Computed values

* cobalt vanadium oxide Co$_{2}$V$_{2}$O$_{7}$ (space group P2$_{1}$/c, no. 14): r2SCAN+U volume per atom 11.7 Å3/atom [measured: volume = 11.71 Å³/atom (diffraction)]
* barium vanadium selenide BaVSe$_{4}$ (space group P2$_{1}$/c, no. 14): r2SCAN volume per atom 30.8 Å3/atom
* ordered Sr$_{0.5}$Ca$_{0.5}$PtGa$_{2}$ (space group Amm2, no. 38): r2SCAN volume per atom 20.5 Å3/atom
* AlGeTe (space group R$\bar{3}$m, no. 166): r2SCAN+rVV10 volume per atom 28.1 Å3/atom
* C$_{8}$H$_{6}$Cl$_{2}$CuN$_{2}$ (space group C2/m, no. 12): r2SCAN+rVV10 volume per atom 10.7 Å3/atom [measured: volume = 11.11 Å³/atom (113 K, diffraction)]
* strontium platinum phosphide SrPtP (space group Pmc2$_{1}$, no. 26): r2SCAN volume per atom 21.8 Å3/atom
* CsIn2SbAs (space group R-3m): r2SCAN+rVV10 volume per atom 35.0 Å3/atom
* potassium iridium oxide K$_{2}$IrO$_{4}$ (space group C2/m, no. 12): r2SCAN volume per atom 14.7 Å3/atom
* sodium calcium protactinium sulfide Na$_{2}$Ca$_{3}$PaS$_{6}$ (space group C2/m, no. 12): r2SCAN volume per atom 23.1 Å3/atom
* AlGa$_{6}$AsSb$_{6}$ (space group R3m, no. 160), -2% equibiaxial strain in (0001): PBEsol volume per atom 27.0 Å3/atom
* Ba-Mg-Cu compound Ba$_{2}$MgCu$_{2}$ (space group P4/mbm, no. 127): r2SCAN volume per atom 30.6 Å3/atom
* nickel germanide Ni$_{3}$Ge (space group Fm$\bar{3}$m, no. 225): LDA volume per atom 10.7 Å3/atom
* calcium molybdenum oxide CaMo$_{2}$O$_{4}$ (space group Fd$\bar{3}$m, no. 227): r2SCAN+U+rVV10 volume per atom 13.5 Å3/atom
* Re$_{3}$Se$_{4}$Cl (space group P$\bar{1}$, no. 2): r2SCAN+rVV10 volume per atom 22.2 Å3/atom
* Ga$_{2}$CS (space group I$\bar{4}$2d, no. 122), -2.4% equibiaxial strain in (100): PET-OMAD-S (machine-learned potential) volume per atom 15.2 Å3/atom
* SnPb$_{4}$S$_{4}$Se (space group R$\bar{3}$m, no. 166), +1% equibiaxial strain in (0001): r2SCAN volume per atom 27.0 Å3/atom
* calcium niobium oxide CaNb$_{2}$O$_{6}$ (space group C2/m, no. 12), -1% equibiaxial strain in (001): BEEF-vdW volume per atom 14.2 Å3/atom [measured: unstrained CaNb2O6 (Pbcn): volume = 12.41 Å³/atom (diffraction)]
* C4H7BrINS2 (space group Cc): rVV10 volume per atom 13.9 Å3/atom [measured: volume = 14.56 Å³/atom (293 K, diffraction)]
* Fr4Au4Se3S (space group Imm2), at 3 GPa: PET-MAD-S 1.6 (machine-learned potential) volume per atom 32.3 Å3/atom
* Na$_{6}$Co(SO$_{4}$)$_{4}$·4H$_{2}$O (space group P$\bar{1}$, no. 2): r2SCAN+U volume per atom 10.6 Å3/atom
* HfNb4 (space group C2/m): MACE-MPA-0 (machine-learned potential) volume per atom 19.0 Å3/atom
* ordered SrZn$_{2}$In$_{0.5}$Ga$_{0.5}$Ge (space group Amm2, no. 38): PET-OMAD-S (machine-learned potential) volume per atom 20.5 Å3/atom
* HfZrSnTe6 (space group P312): optB88-vdW volume per atom 33.1 Å3/atom
* wurtzite CdS, +1% axial strain in the [1$\bar{1}$00] direction: HSE06 volume per atom 25.6 Å3/atom [measured: unstrained CdS (P63mc): volume = 25.12 Å³/atom (diffraction)]
* SmAl4C3N (space group C2/m): revTPSS volume per atom 12.3 Å3/atom
* Ba2BiInS5 (space group Cmc21): HSE06 volume per atom 27.6 Å3/atom [measured: volume = 27.36 Å³/atom (293 K, diffraction)]
* chromium silver telluride CrAg$_{3}$Te$_{4}$ (space group Ima2, no. 46): PBEsol volume per atom 25.8 Å3/atom
* NbVSe5 (space group P21/m): r2SCAN+rVV10 volume per atom 21.7 Å3/atom
* Ca-Pt-Pd compound Ca$_{2}$PtPd (space group Fm$\bar{3}$m, no. 225): OFR2 volume per atom 20.6 Å3/atom
* NaLiAl3SbTe4 (space group Amm2): r2SCAN+rVV10 volume per atom 30.1 Å3/atom
* silver aluminum sulfide Ag$_{5}$AlS$_{4}$ (space group Ama2, no. 40): r2SCAN+rVV10 volume per atom 19.9 Å3/atom
* thulium zinc sulfide Tm$_{2}$ZnS$_{4}$ (space group Pnma, no. 62): r2SCAN0 volume per atom 23.0 Å3/atom [measured: volume = 23.21 Å³/atom (diffraction)]